{"formula": "monoclinic HfO₂", "case": "silver at an interstitial site, at the allowed chemical potentials that minimize its formation energy", "xc": "r²SCAN with HSE06 band edges", "remark": "further charges may be stable", "charge-state +3 formation energy (EF at the VB maximum) [eV]": -1.12, "charge-state +1 formation energy (EF at the VB maximum) [eV]": 1.67, "charge-state 0 formation energy (EF at the VB maximum) [eV]": 6.46, "charge-state -1 formation energy (EF at the VB maximum) [eV]": 10.93}
{"formula": "hcp Al", "sg": "P6₃/mmc", "xc": "WC", "electronic density of states near the Fermi level (within about 0.2 eV) [states/eV per atom]": 0.410, "mean Fermi velocity ⟨vF⟩ [10⁵ m/s]": 14.99, "direction-averaged ωp [eV]": 12.74, "ab-plane unscreened plasma frequency [eV]": 12.49, "intraband plasma frequency ωp (E ∥ c) [eV]": 13.23, "directionally averaged resistivity–mean free path product [10⁻¹⁶ Ω m²]": 4.768, "experiment": "Al (Fm-3m): plasma energy = 14.98 eV, plasma energy = 14.76 eV (Drude fit to measurements, epsilon infinity taken as 1), product of resistivity and mean free path = 7.6 10⁻¹⁶ Ω m² (single crystal, by Fuchs' model, residual resistivity against thickness); Al (fcc, Fm-3m): plasma energy = 14.75 eV (optical)"}
{"formula": "trigonal Al₃La₉N₂", "sg": "P3̄m1", "xc": "DFT-r2SCAN", "bulk modulus B0 [GPa]": 48}
{"formula": "hexagonal Co₃Si", "sg": "P6₃/mmc", "case": "uniaxially strained by +3% along [0001], zero transverse strain", "xc": "WC", "electronic density of states near the Fermi level (within about 0.2 eV) [states/eV per atom]": 1.169}
{"formula": "BiTeBr/Sb₂Te₃ bilayer", "xc": "HSE06 with r²SCAN's spin-orbit shift", "remark": "unreliable, as it has next to no gap", "calculated Eg(Sb₂Te₃) [eV]": 0.718}
{"formula": "hexagonal AlCuHo(0001) surface", "sg": "P6̄2m", "case": "Ho₃Cu-terminated, with Cu₂Al₃ beneath", "xc": "DFT-r2SCAN", "WF [eV]": 3.23}
{"formula": "(NH4)2CrF5·6H2O", "sg": "P-3c1", "xc": "r²SCAN+U+rVV10", "electron eff. mass (ab plane) [m₀]": 35, "effective mass of electrons along the crystallographic c axis [m₀]": 30}
{"formula": "triclinic CH₈N₄O₄S", "sg": "P1̄", "xc": "HSE06+BSE", "ground-state direct-exciton binding energy [eV]": 1.699, "lowest optically allowed excitonic transition energy [eV]": 5.374, "refractive index n at 589 nm with electron-hole interaction": 1.659}
{"formula": "MgGaVO4", "sg": "P4122", "case": "at 600 K", "xc": "r²SCAN+U", "lattice thermal conductivity κL of an individual 100 nm crystallite along the a axis [W m⁻¹ K⁻¹]": 7.9, "lattice thermal conductivity along the b axis within a single 100 nm grain [W m⁻¹ K⁻¹]": 7.9, "κL along c in a single 100 nm grain [W m⁻¹ K⁻¹]": 7.7}
{"formula": "monoclinic CdCu₂GeSe₄", "sg": "Pc", "xc": "r²SCAN+SOC", "remark": "The undoped crystal's own electrons and holes change the coefficient by 10 μV/K or more up to 10¹⁸ per cm³ at 300 K, up to 10¹⁹ at 600 K and up to 10²⁰ at 900 K, and the second set's often at heavier doping and lower temperature too. Those values, of which some even have their sign reversed, hang on the gap, and on giving electrons and holes the same relaxation time. r2SCAN usually makes a gap too narrow. HSE06 gives these bands a gap of 0.85 eV", "Seebeck coefficient α without doping (third most conductive axis, T = 300 K) [μV K⁻¹]": -269, "Seebeck coefficient α without doping (third most conductive axis, T = 600 K) [μV K⁻¹]": -154, "Seebeck coefficient α without doping (third most conductive axis, T = 900 K) [μV K⁻¹]": -114}
{"formula": "Ni₀.₇₄₆Rh₀.₂₅₄", "sg": "Fm3̄m", "case": "random mixed crystal", "xc": "DFT-r2SCAN", "mean magnitude of ms(Ni) inside atomic spheres [μ_B]": 0.90, "mean magnitude of ms(Rh) inside atomic spheres [μ_B]": 0.82}
{"formula": "Zr8SeS3", "sg": "Imm2", "xc": "DFT-PBEsol", "atomic volume [Å3/atom]": 20.1}
{"formula": "trigonal AsITe", "sg": "P3m1", "xc": "HSE06+D3", "atomic volume [Å3/atom]": 31.7}
{"formula": "Sr6As2PCl3", "sg": "C2/m", "xc": "r²SCAN+rVV10", "atomic volume [Å3/atom]": 30.2}
{"formula": "orthorhombic O₄TiV", "sg": "P2₁2₁2₁", "xc": "optB88-vdW", "electronic density of states near the Fermi level (within about 0.4 eV) [states/eV per atom]": 0.319, "spin polarization P close to the Fermi level [%]": 80.93, "max. atomic spin moment ms [μ_B]": 0.964}
{"formula": "rhombohedral Bi₂O₆SrZr", "sg": "R3", "xc": "DFT-r2SCAN", "remark": "elastically unstable", "15 component of the elastic stiffness tensor in Voigt notation [GPa]": -19.1}